| formula | space group | method | result | experiment |
|---|---|---|---|---|
| stibnite Sb2S3 | Pnma | r2SCAN+rVV10 | highest mode slope -0.8 cm-1/GPa; highest mode Gruneisen parameter -0.06; least Gruneisen parameter of modes from 50 cm-1 -0.4; bulk modulus 25 GPa | bulk modulus = 27.2 GPa (300 K, synchrotron powder XRD) |
| orthorhombic Sc$_{3}$AlSi$_{2}$ | #71 | r²SCAN | elastic constant (C44) 65.9 GPa; elastic constant (C55) 43.4 GPa; elastic constant (C66) 105 GPa | - |